Calculated properties

formula, space group, system, functional, remark, result, expt.
Ir1 O4 Ta1, "I41md, #109", holes, r2SCAN + SOC, "The undoped crystal's own electrons and holes change the coefficient by 10 μV/K or more up to 10¹⁸ per cm³ at 900 K, and the second set's often at heavier doping and lower temperature too. Those values hang on the gap, and on giving electrons and holes the same relaxation time. r2SCAN usually makes a gap too narrow. HSE06 gives these bands a gap of 2.34 eV", S at carrier concentration 1e+18 cm⁻³ and T = 300 K 609 μV/K; S at carrier concentration 1e+19 cm⁻³ and T = 300 K 412 μV/K; S at carrier concentration 1e+20 cm⁻³ and T = 300 K 221 μV/K; S at carrier concentration 1e+21 cm⁻³ and T = 300 K 75 μV/K, -
Cr1 Ti1 W1, "I4mm, #107", -, r2SCAN, -, D(EF) 0.96 per eV per atom, -
Co1 F7 Y1, "P21/c, #14", -, r2SCAN+U, -, average volume of yttrium atoms by Bader partitioning 11.8 Å³; average volume of cobalt atoms by Bader partitioning 6.1 Å³; average volume of fluorine atoms by Bader partitioning 13.5 Å³, -
In1 N1 Sc2, "P63/mmc, #194", fixed Y2InN cell, LDA, -, N(E) within ~0.2 eV of EF 0.721 states/eV per atom, -
Fe8 Nb3 W1, "P3m1, #156", -, r2SCAN, -, average volume of niobium atoms by Bader partitioning 14.6 Å³; average volume of tungsten atoms by Bader partitioning 18.0 Å³; average volume of iron atoms by Bader partitioning 12.6 Å³, -
Al1 N1, "F-43m, #216", -0.5% uniaxial strain parallel to [111], PBEsol, -, volume per atom 10 A^3/atom, unstrained Al1 N1 (P63mc): volume 10.43 Å³/atom (diffraction)
Fe1 Pt1 Sn2 Ta2, "I-42d, #122", "Sn-site N (NSn), growth conditions giving the lowest defect formation energy", r2SCAN with HSE06 band edges, further charges may be stable, defect formation enthalpy with the Fermi energy at midgap 6.07 eV, -
Ti4NbN, C2/c, -, r2SCAN, -, ⟨ε2^inter⟩ (800–2500 nm) 49, -
Ca1 Cu2 O4, "I41/a, #88", -, r2SCAN, -, percent change in lattice parameter a per 1% change in volume 0.44; percent expansion of the c axis for 1% volume expansion 0.12, -
LiLa2TaO6, P21/c, -, HSE06, doubtful, mh* (harmonic average over directions) 2.257 m_0, -
As2 Ge3 Se6(01-111), "R-3m, #166", "Se termination above Ge3As2Se4, from the bulk band edges", HSE06, -, CBM depth below vacuum 4.0 eV, -
Bi1 Ga1 Na1, "C2/m, #12", -, PET-OMat-S (machine-learned potential), -, lowest zone-centre optic mode frequency (negative when imaginary) 39.34 1/cm, -
C3 Sc4, "I-43d, #220", -, PBEsol, -, ΔEf -0.6 eV per atom, -
Hf2 S1(0001), "P-3m1, #164", a half-occupied layer of S termination above Hf, r2SCAN, -, directionally averaged tensile surface stress 2.6 N/m, -
Cs1 F3 Mg1, "Pm-3m, #221", holes, r2SCAN + SOC, -, S at carrier concentration 1e+18 cm⁻³ and T = 600 K 838 μV/K; S at carrier concentration 1e+19 cm⁻³ and T = 600 K 640 μV/K; S at carrier concentration 1e+20 cm⁻³ and T = 600 K 443 μV/K; S at carrier concentration 1e+21 cm⁻³ and T = 600 K 254 μV/K, -
Cd1 La3 O1, "Pm-3m, #221", -, WC, -, lowest zone-centre optic mode frequency (negative when imaginary) 71.37 1/cm, -
Ga1 Y1 Zr1, "P4/nmm, #129", -, r2SCAN, -, EFG Vzz (Y) -2.32 ×10²¹ V/m²; EFG asymmetry parameter η at the Y site 0.00; EFG Vzz (Zr) -6.78 ×10²¹ V/m²; EFG asymmetry parameter η at the Zr site 0.00; Zr quadrupolar coupling magnitude 28.9 MHz; highest Zr NQR frequency 8.66 MHz, -
L21 GdPd2In, -, -, MS-B86bl, -, N(E) within ~0.2 eV of EF 0.524 states/eV per atom; mean Fermi velocity ⟨vF⟩ 6.477 10⁵ m/s; spin polarization P close to the Fermi level -0.20 %; largest on-site spin moment 6.896 Bohr magnetons, -
C4 Hf1 Nb1 Ti2, "Pmm2, #25", -, PET-OMAD-S (machine-learned potential), -, volume per atom 11 A^3/atom, -
C1 O8 Si1 V4, "P-1, #2", -, r2SCAN+U, -, volume per atom 12 A^3/atom, -
V1 W1, -, "slab cut parallel to the (001) plane, t_film ≈ 9 Å, surface ∥ parent {110}_cubic, outermost V → Ti", MS-PBEl, -, work function 4.8 eV, -
B27 TiSi, -, -, "BEEF-vdW, with its ensemble's spread", -, ΔEf -0.8 eV per atom, formation enthalpy -39.2 kcal/mol (298 K)
Ag2 Cu1 S4 Sb1, "I-4, #82", -, r2SCAN, -, lowest zone-centre optic mode frequency (negative when imaginary) 26.49 1/cm; average κL at 300 K 0.684 W/mK; κ_lat ⊥ c at 300 K 0.702 W/mK; κL along the c axis at 300 K 0.648 W/mK; average κL at 300 K (isotopically pure) 0.685 W/mK, -
2H-LiNbSe2, -, -, r2SCAN, -, volume per atom 18 A^3/atom, -
Cu3 K3 P2, "R-3m, #166", at a temperature of 300 K, r2SCAN, -, upper cut-off frequency enclosing 50% of the integrated spectral thermal conductivity κ(ω) 40 1/cm; upper cut-off frequency enclosing 90% of the integrated spectral thermal conductivity κ(ω) 113 1/cm, -
Al2 Cu1 Ru3(10-10), "P-3m1, #164", t_film = 10.9 Å, HSE06, -, work function 4.8 eV, -
Cu6 Ni1 Sr2 Zn1, "C2/m, #12", -, r2SCAN, -, Ni 3d orbital occupancy per atom 9.0; occupied Ni 3d band center relative to the Fermi level -1.34 eV; Cu 3d orbital occupancy per atom 9.8; occupied Cu 3d band center relative to the Fermi level -3.14 eV; Zn 3d orbital occupancy per atom 10; occupied Zn 3d band center relative to the Fermi level -7.53 eV, -
Th2S3-type Ti2O3(001), -, TiO termination above O, r2SCAN+U, -, displacement of surface titanium atoms away from the middle of the slab -0.14 Å; displacement of surface oxygen atoms away from the middle of the slab 0.04 Å, -
half-Heusler TaFeSb, -, holes, r2SCAN + SOC, "The undoped crystal's own electrons and holes change the coefficient by 10 μV/K or more up to 10¹⁸ per cm³ at 900 K, and the second set's often at heavier doping and lower temperature too. Those values hang on the gap, and on giving electrons and holes the same relaxation time. HSE06 gives these bands a gap of 1.57 eV", S at carrier concentration 1e+18 cm⁻³ and T = 300 K 641 μV/K; S at carrier concentration 1e+19 cm⁻³ and T = 300 K 444 μV/K; S at carrier concentration 1e+20 cm⁻³ and T = 300 K 255 μV/K; S at carrier concentration 1e+21 cm⁻³ and T = 300 K 108 μV/K, -
CrO3, Pnma, -, HSE06, -, "theoretical smallest direct band-gap energy Eg,dir 2.71 eV; theoretical energy gap including spin-orbit interaction 2.67 eV", "CrO3 (Ama2): band gap 2.0 eV, optical gap 2.0 eV (crystalline)"
AgLa2, P4/mmm, -, MACE-MPA-0 (machine-learned potential), -, lowest zone-centre optic mode frequency (negative when imaginary) 40.84 1/cm, -
ordered Ba0.75Ca0.25Al2, "R3m, #160", -, r2SCAN, -, ΔEf -0.2 eV per atom, -